Values from experiment

LuMnO3 (P63cm, 30 atoms per cell, single crystal, powder X-ray diffraction of ground crystal) by measurement -> cell volume 360 Å³
Eu(MnGe)2 (I4/mmm, Z = 2) by measurement -> cell volume 197 Å³
La3IrO7 (Cmcm, Z = 4, single crystal, single-crystal X-ray diffraction) by measurement -> cell volume 639.8 Å³
C4H10O3NCl (P21, 38 atoms per cell, 150 K, diffraction) by measurement -> cell volume 389 Å³
BaRh2Ge4S6 (Pbca, Z = 4, powder XRD) by measurement -> cell volume 1022 Å³
Ag3SnP7 (P21/m, 22 atoms per cell, diffraction) by measurement -> cell volume 436.1 Å³
GeIr (Pnma, Z = 4, 295 K, powder X-ray diffraction) by measurement -> cell volume 123 Å³
MnSe (α, NaCl type, Fm-3m, 8 atoms per cell, 298 K) by measurement -> cell volume 163 Å³
ErAgSe2 (P212121, 16 atoms per cell, diffraction) by measurement -> cell volume 395.1 Å³
TbAs (NaCl structure, Fm-3m, 8 atoms per cell) by measurement -> cell volume 197.2 Å³
AlBPbO4 (Pbcn, Z = 8, diffraction) by measurement -> cell volume 657.2 Å³
BaGaGeH (P3m1, Z = 1, diffraction) by measurement -> cell volume 84.43 Å³
TaSi2 (P6222, Z = 3) by measurement -> cell volume 129.1 Å³
Br (Cmce, 8 atoms per cell, 5 K, neutron powder profile refinement) by measurement -> cell volume 255.1 Å³
Pb3O4 (Pbam, Z = 4, 240 K, diffraction) by measurement -> cell volume 509.8 Å³
K3V5Te4H8O24 (Pmmn, 88 atoms per cell, 293 K, diffraction) by measurement -> cell volume 1135 Å³
C8H6ClN3O (P-1, 38 atoms per cell, 296 K, diffraction) by measurement -> cell volume 413.5 Å³
NaGe2N3 (Cmc21, 24 atoms per cell, powder, time-of-flight neutron diffraction) by measurement -> cell volume 292.2 Å³
YVO4 (zircon, I41/amd, Z = 4) by measurement -> cell volume 319.2 Å³
CdAs2O6 (P-31m, 9 atoms per cell, 293 K, diffraction) by measurement -> cell volume 98.18 Å³
Cs2RhF6 (trigonal, P-3m1, 9 atoms per cell, X-ray diffraction) by measurement -> cell volume 166.8 Å³
NbN (P-6m2, Z = 1, diffraction) by measurement -> cell volume 20.88 Å³
KCa7Si3O12F3 (P31c, 52 atoms per cell, 298 K, diffraction) by measurement -> cell volume 673.4 Å³
PrOs4Sb12 (Im-3, 34 atoms per cell, X-ray diffraction) by measurement -> cell volume 804.2 Å³